Computed values

With HSE06, we obtain for Mg3CdTe4 [P-4m2, tetragonal] a theoretical electronic band gap of 2.77 eV. In the lab, Mg3CdTe4 (alloy, F-43m) shows a band gap of 2.8 eV (film). With r²SCAN shifted to the HSE06 gap, we obtain for AcCuZnP2 [P3m1, trigonal] a theoretical onset energy in excess of the band gap E_g of 0.85 eV, a photon energy at which the direct absorption coefficient reaches 10 μm⁻¹ of 1.74 eV, a 589 nm absorption coefficient due to k-conserving transitions of 35 per μm and a photovoltaic efficiency limit of a 0.5 μm film from direct optical transitions of 9.2 %. With r²SCAN+rVV10, we obtain for Fm-3m zirconia(110)/P-3m1 SrMg2As2(10-11) a work of separation W_sep of 0.951 J m⁻², a shortest interfacial contact distance of 1.95 Å and an interface dipole barrier of -0.258 eV. Calculations on a (001) slab of silver(I,III) oxide [P21/c, monoclinic] (O termination above 2 Ag, from the bulk band edges) with HSE06 yield a VBM depth below vacuum of 6.51 eV. With r2SCAN, we obtain for MnIr4Ge [P-3m1, trigonal] a formation enthalpy of -0.10 eV atom⁻¹. With r²SCAN+U+rVV10, we obtain for K3Tl3NiBr8 [R-3m] a net magnetization of 0.00 μ_B/atom. With HSE06 with r²SCAN's spin-orbit shift, we obtain for an In2Se3-oct/molybdenum trioxide van der Waals heterostructure (remark: unreliable, as it has next to no gap) a theoretical bandgap of MoO3 of 3.04 eV and a theoretical bandgap of In2Se3-oct of 1.50 eV. Calculations on Ti5Zn4Al [P4/mmm] with r2SCAN yield a mean density of states in a window of roughly ±0.2 eV centred on E_F of 0.477 states/eV per atom, a spin polarisation in the vicinity of the Fermi level of 15.22 % and a maximum local spin moment of 0.817 μB. Calculations on Rb3NaBe2F8 [P-3m1] with r2SCAN yield a theoretical electronic band gap of 7.77 eV. Calculations on mobile electrons in Ca2ZnBi2 [Cmc21, orthorhombic] with HSE06 with spin–orbit coupling yield a thermoelectric power (TEP) at 900 K with doping of 1e+18 per cubic centimetre of -25 μV K⁻¹, a thermoelectric power (TEP) at 900 K with doping of 1e+19 per cubic centimetre of -34 μV K⁻¹, a thermoelectric power (TEP) at 900 K with doping of 1e+20 per cubic centimetre of -92 μV K⁻¹ and a thermoelectric power (TEP) at 900 K with doping of 1e+21 per cubic centimetre of -62 μV K⁻¹. Calculations on P3121 tellurium(10-10)/Fddd scandium(III) sulfide (001) with r²SCAN+rVV10 with HSE06 band edges yield a band offset VBM(Te) − VBM(Sc2S3) of 0.97 eV and a band offset CBM(Te) − CBM(Sc2S3) of -0.55 eV. Calculations on wulfenite (lead molybdate) [I41/a, tetragonal] with r2SCAN yield an incompressibility of 76 GPa. In experiments on PbMoO4 (I41/a), the bulk modulus is 64 GPa (scheelite type, 298 K, K' fixed at 4). With r²SCAN+U, we obtain for Na2BaMn(PO4)2 [P-3m1, trigonal] a m_e* in the ab plane of 0.54 mₑ and a m_e*[001] of 0.50 mₑ. With r2SCAN, we obtain for AlNb3(PO4)6 [R3, rhombohedral] (remark: without LO-TO splitting) a maximum zone-center phonon frequency (no LO-TO splitting) of 1325 cm-1. Calculations on ScMg2Pt [Cmcm, orthorhombic] with r2SCAN yield a density of states at the Fermi level of 0.50 per eV per atom. Calculations on ZrTaSn2S8 [P2/m, monoclinic] with rev-vdW-DF2 yield an average volume per atom of 22.5 Å³ per atom.